r2SCAN+rVV10 predicts that sodium monouranate (space group P4/mmm) has a net moment of 0.00 μB/atom.
r2SCAN gives Mo8SbSi15 (space group P4mm) a net moment of 0.00 μB/atom.
AM05 gives delafossite cuprous chromite (remark: in its own antiferromagnetic order) a net moment of 0.00 μB/atom.
r2SCAN gives MnNi8 (space group I4/mmm) a net moment of 1.02 μB/atom.
r2SCAN predicts that FeRh3Sb8 (space group P2/m) has a net moment of 0.00 μB/atom.
HSE06 predicts that RbKMn2F6 (space group I-42m) (remark: not the ground state) has a net moment of 1.00 μB/atom.
LDA predicts that MoRhNi2 (space group P4/mmm) has a net moment of 0.00 μB/atom.
HSE06 gives MnFe3B4 (space group Pmm2) a net moment of 1.15 μB/atom.
r2SCAN+U predicts that HgK4O12Pu3 (space group P-1) has a net moment of 0.00 μB/atom.
LDA predicts that Fe3GaZn2 (space group P6/mmm) (constrained to the Fe3GaSn2 lattice) has a net moment of 0.00 μB/atom.
r2SCAN gives As2Be3Li3P (space group P4/nmm) a net moment of 0.00 μB/atom.
r2SCAN predicts that LaYbS3 (space group Pnma) has a net moment of 0.00 μB/atom.
r2SCAN+rVV10 predicts that Zr4NbTe4 (space group I4/m) has a net moment of 0.00 μB/atom.
r2SCAN predicts that Ga2Gd (space group P6/mmm) ([1-100] axis strained uniaxially by +3%) has a net moment of 2.43 μB/atom.
r2SCAN predicts that CCr2N3Zr2 (space group Imm2) (constrained to the Zr2Mo2CN3 lattice) has a net moment of 0.35 μB/atom.
r2SCAN gives Ti5Mn4Cu (space group P4/mmm) a net moment of 0.00 μB/atom.
r2SCAN gives AcCe3La2N6 (space group C2/m) a net moment of 0.00 μB/atom.
r2SCAN predicts that LiN2Np (space group I41/amd) has a net moment of 0.50 μB/atom.
r2SCAN+U predicts that Co8LiO16 (space group P1) has a net moment of 0.04 μB/atom.
r2SCAN predicts that CoFe2Ni3 (space group P-3m1) has a net moment of 1.59 μB/atom.
r2SCAN predicts that MgPd4Al3 (space group I4/mmm) has a net moment of 0.00 μB/atom.
r2SCAN predicts that EuCuO2 (space group R-3m) has a net moment of 1.50 μB/atom.
AM05 gives 1T-chromium ditelluride a net moment of 0.79 μB/atom. When it is measured, the saturation moment per atom is 0.7 μB (magnetisation).
r2SCAN0 predicts that orthorhombic CuGeO3 (space group Pmma) (remark: in its own antiferromagnetic order) has a net moment of 0.00 μB/atom.
r2SCAN+rVV10 predicts that CuIn5S8 (space group F-43m) has a net moment of 0.00 μB/atom.
r2SCAN+rVV10 predicts that As2Sb4Te3 (space group C2/m) has a net moment of 0.00 μB/atom.
r2SCAN gives As2O9Zr2 (space group Cmcm) a net moment of 0.00 μB/atom.
r2SCAN+rVV10 predicts that Ba3FeTa2O9 (space group P-3m1) (+3% biaxial strain in the (0001) plane) has a net moment of 0.27 μB/atom.
r2SCAN predicts that Ba2F3H (space group Pn-3m) has a net moment of 0.00 μB/atom.
r2SCAN predicts that Ge2MnZr2 (space group C2/m) has a net moment of 0.00 μB/atom.
r2SCAN predicts that GeO8WY2 (space group I-4m2) has a net moment of 0.00 μB/atom.
r2SCAN gives V8N (space group P42/mnm) a net moment of 0.00 μB/atom.